Computed values

r2SCAN run on NaN3 (R-3m), at 5 GPa finished: mean electron mass = 1.34 m_e
r2SCAN run on TiNb2Fe3C (I41/amd) finished: energy of formation = -0.3 eV/atom
r2SCAN+U run on Ca3Fe3O8 (#8) finished: largest atomic moment = 3.85 μB, magnetisation = 0.29 T, lead of parallel spins over the best other order = -147 meV per magnetic atom
PBE run on KMn4Sb2As (P4/mmm) finished: density = 5.12 g/cm³, energy above competing phases = 111 meV/atom, cohesive energy = 3.19 eV/atom, states at Fermi level = 0.36 per eV per atom
WC run on InAlP2 (R-3m) finished: density of states within about 0.2 eV of the Fermi level = 0.474 states/eV per atom, mean Fermi velocity = 5.774 10⁵ m/s
r2SCAN run on βII-Li2MnSiO4 finished: largest atomic moment = 4.02 μB, magnetisation = 0.00 T, lead of parallel spins over the best other order = -9 meV per magnetic atom
r2SCAN run on perovskite YTiO3 finished: largest atomic moment = 0.65 μB, magnetisation = 0.20 T, lead of parallel spins over the best other order = 10 meV per magnetic atom; vs experiment: ordered moment = 0.77 μB (powder, for Ti, low temperature, neutron diffraction), saturation moment per atom = 0.166 μB (single crystal)
PBEsol run on RbLaO2 (#166) finished: elastic constant C33 = 102.8 GPa, elastic constant C44 = 23.81 GPa, Poisson's ratio (Hill average) = 0.282, longitudinal speed of sound in a polycrystal = 4.680 km/s, transverse speed of sound in a polycrystal = 2.580 km/s, elastic Debye temperature = 319.2 K
PBEsol run on B2NP (#156) finished: lowest optical phonon at the zone centre (negative if imaginary) = 266.1 cm⁻¹, mean lattice thermal conductivity at 300 K = 53.53 W/(m K), lattice thermal conductivity across the c axis at 300 K = 51.62 W/(m K), lattice thermal conductivity along the c axis at 300 K = 57.35 W/(m K), mean lattice thermal conductivity at 300 K with a single isotope of each element = 55.75 W/(m K)
PBE run on Cu3Au-type PtCu3, +2.4% [001] uniaxial strain finished: density of states within about 0.2 eV of the Fermi level = 0.443 states/eV per atom, mean Fermi velocity = 5.174 10⁵ m/s
r2SCAN+U run on spherocobaltite (CoCO3) finished: net moment = 0.0 μB/atom
r2SCAN run on Sc3Ni2CuGa3 (#189) finished: bulk modulus = 116 GPa
PBEsol run on NiRuBe2 (#225) finished: phonon-limited resistivity at 300 K along the best direction = 9.93 μΩ cm, ratio of the highest to the lowest resistivity by direction = 1.00, resistivity at 300 K of a square wire 8 nm wide = 16.3 μΩ cm
r2SCAN run on YWB4 (#55) finished: density = 8.25 g/cm³, energy above competing phases = -44 meV/atom, cohesive energy = 6.78 eV/atom
r2SCAN+rVV10 run on Au3Tl2Te2 (#12) finished: net moment = 0.0 μB/atom
r2SCAN run on La2BeO4 (Pnma) finished: energy of formation = -3.5 eV/atom